Calculated properties

[DFT-HSE06] rhombohedral FeMn2O6Ta (R3): computed widest DOS gap near the Fermi level EF = 2.458 eV, computed ε(lowest unoccupied) − ε(highest occupied) = 2.458 eV, largest on-site spin moment = 4.347 μ_B
[PBE0] TiSnPt2S8 (P2/m): computed widest DOS gap near the Fermi level EF = 0.660 eV, computed ε(lowest unoccupied) − ε(highest occupied) = 0.660 eV
[LDA (VWN)] CdI2-type hafnium diselenide, point defect Pb_Hf, 1 in 9: computed widest DOS gap near the Fermi level EF = 0.499 eV, computed ε(lowest unoccupied) − ε(highest occupied) = 0.000 eV; vs experiment: HfSe2 (P-3m1): band gap = 1.13 eV (n-type)
[RS-DDH] half-Heusler CoGeNb, point defect W_Nb, 1 in 8: computed widest DOS gap near the Fermi level EF = 1.151 eV, computed ε(lowest unoccupied) − ε(highest occupied) = 0.000 eV
[DFT-HSE06] Cu2ZnSnS4 (I-4), Mo substituting for Zn, 1 in 4 (remark: doubtful: a missing or small moment may come from starting with too little spin, or none): computed widest DOS gap near the Fermi level EF = 0.476 eV, computed ε(lowest unoccupied) − ε(highest occupied) = 0.446 eV, cell spin magnetic moment = 0.001 μ_B, largest on-site spin moment = 0.019 μ_B
[HISS] triclinic Al3Ga2N2P3 (P1): computed widest DOS gap near the Fermi level EF = 1.097 eV, computed ε(lowest unoccupied) − ε(highest occupied) = 1.097 eV
[DFT-PBEsol] rhombohedral Ag6F8Sr (R-3), point defect Br_F (7-fold site), 1 in 16: computed widest DOS gap near the Fermi level EF = 0.742 eV, computed ε(lowest unoccupied) − ε(highest occupied) = 0.742 eV
[HSE06+D3(BJ)] orthorhombic NbReSe8W2 (Imm2), neutral point defect V_Se (site 2 of 4), 24-atom cell: computed widest DOS gap near the Fermi level EF = 0.448 eV, computed ε(lowest unoccupied) − ε(highest occupied) = 0.448 eV
[DFT-HSE06] Tl2SeCl2Br4 (I4/m): computed widest DOS gap near the Fermi level EF = 2.433 eV, computed ε(lowest unoccupied) − ε(highest occupied) = 2.433 eV
[r2SCAN+rVV10] Cu2MnGeS4 (I-42m): computed widest DOS gap near the Fermi level EF = 0.610 eV, computed ε(lowest unoccupied) − ε(highest occupied) = 0.610 eV; vs experiment: Cu2MnGeS4 (orthorhombic wurtz-stannite, Pmn21): band gap = 2.21 eV (powder, diffuse reflectance UV-vis-NIR)
[RS-DDH] monoclinic Cs2Sb2Sn (C2/c), neutral point defect V_Sb, 30-atom cell: computed widest DOS gap near the Fermi level EF = 0.832 eV, computed ε(lowest unoccupied) − ε(highest occupied) = 0.832 eV, cell spin magnetic moment = 1 μ_B, largest on-site spin moment = 0.151 μ_B
[r2SCAN+rVV10] triclinic CuF6Pb (P-1), point defect Ga_Cu, 1 in 4: computed widest DOS gap near the Fermi level EF = 0.370 eV, computed ε(lowest unoccupied) − ε(highest occupied) = 0.000 eV